Calculated properties

| crystal | space group | case | functional | remark | result | measured |
|---|---|---|---|---|---|---|
| ordered LaGe1.5Si0.5 | Fmmm | - | DFT-r2SCAN | - | states at the Fermi level 0.53 per eV per atom | - |
| Tl3BBr6 | Cmc21 | - | r2SCAN+rVV10 | - | electrons per atom (filled shells, Tl 6s) 1.9; band centre from the valence band top (filled shells, Tl 6s) -3.44 eV; electrons per atom (filled shells, Tl 6p) 0.9; electrons per atom (filled shells, B 2p) 2.2; electrons per atom (filled shells, Br 4p) 5.2; band centre from the valence band top (filled shells, Br 4p) -1.96 eV | - |
| Ba2MgSbO6 | R-3m | - | DFT-r2SCAN | - | states at the Fermi level per eV per atom of its element (Ba 5d) 0.041; states at the Fermi level per eV per atom of its element (Sb 5s) 0.00; states at the Fermi level per eV per atom of its element (Sb 5p) 0.007; states at the Fermi level per eV per atom of its element (O 2p) 0.71 | - |
| K2Co3V2O8(OH)2 | C2/m | - | r2SCAN+U | without LO-TO splitting | highest zone-center phonon 3563 cm⁻¹ | - |
| perovskite KYbF3 | - | - | DFT-PBEsol | - | electron effective mass 0.52 electron masses | - |
| trirutile-type nickel antimonate | - | - | r2SCAN+U | - | mean phonon frequency (Ni) 235 cm-1; mean phonon frequency (Sb) 243 cm-1; mean phonon frequency (O) 484 cm-1 | - |
| Ta2Fe3Ru | P63/mmc | - | DFT-r2SCAN | - | largest spin moment within a sphere 2.52 μB; best other order less best altermagnet -164 meV per magnetic atom | - |
| CaPdPtGe2 | I-4m2 | - | AM05 | - | volume 18.4 Å³ per atom | - |
| ordered Cs0.5K0.5InO | Cm | - | DFT-PBEsol | - | formation energy -1.10 eV per atom | - |
| Cs2Ba(O2)2 | I-42d | - | DFT-HSE06 | - | calculated band gap 4.12 eV | - |
| LiAgTcBr6 | P-31c | - | r2SCAN+rVV10 shifted to the HSE06 gap | - | calculated onset above band gap 0.18 eV; onset of direct absorption at 10 per μm 2.46 eV; direct absorption at 589 nm 0.00 per μm; efficiency of an ideal solar cell 0.5 μm thick by direct absorption 15.4 % | - |
| Cu6Se2S | C2/m | - | DFT-r2SCAN | - | formation energy -0.10 eV per atom | - |
| Ru6In5Sn | Cmmm | - | WC | - | density of states within about 0.4 eV of the Fermi level 0.998 states/eV per atom | - |
| α-rubidium telluride | - | - | r2SCAN+rVV10 | - | mean Bader charge (Rb) 0.75 e; mean Bader charge (Te) -1.50 e | - |
| PbInBr3 | P21/m | - | r2SCAN+rVV10 shifted to the HSE06 gap | - | refractive index at long wavelengths 2.28; electronic permittivity 5.21; refractive index at 589 nm 2.45; birefringence at long wavelengths 0.082; birefringence at 589 nm 0.105; onset of direct absorption at 1 per μm 2.76 eV | - |
| L12 Pt3In | Pm-3m | +0.8% biaxial strain in the (111) plane | r2SCAN+D3(BJ) | - | volume 16.1 Å³ per atom | unstrained Pt3In (Pm-3m): volume 15.86 Å³/atom (diffraction) |
| ordered Ca3Mg0.5Cd1.5In | I4mm | - | SevenNet-0 (machine-learned potential) | - | bulk modulus 30 GPa | - |
| NdMnSbO | P4/nmm | - | DFT-r2SCAN | - | mean Bader basin volume (Nd) 18.6 Å³; mean Bader basin volume (Mn) 15.2 Å³; mean Bader basin volume (Sb) 36.1 Å³; mean Bader basin volume (O) 13.8 Å³ | - |
| Pd7Au2 | P-31m | - | DFT-r2SCAN | - | electrons per atom (filled shells, Pd 4d) 9.3; band centre from the Fermi level (filled shells, Pd 4d) -2.33 eV; electrons per atom (filled shells, Au 5d) 9.7; band centre from the Fermi level (filled shells, Au 5d) -4.06 eV | - |
| FrTlNiF6 | Imma | - | r2SCAN+U | - | mean spins with what they induce (Ni) 2 μB | - |
| PbP2S6 | R3 | - | r2SCAN+rVV10 | - | density 3.66 g/cm³; energy above competing phases 138 meV/atom; cohesive energy 3.44 eV/atom | - |
| thiourea (CH4N2S) phase VI | Pnma | at 3 GPa | TASK | - | calculated smallest direct gap 4.057 eV | - |
| BaAg2SiTeSe3 | Cm | - | r2SCAN+rVV10 shifted to the HSE06 gap | - | calculated onset above band gap 1.18 eV; onset of direct absorption at 10 per μm 2.96 eV; direct absorption at 589 nm 0.16 per μm; efficiency of an ideal solar cell 0.5 μm thick by direct absorption 7.4 % | - |
| HfSe2Br2 | C2/m | - | HSE06+D3 | - | volume 25.8 Å³ per atom | - |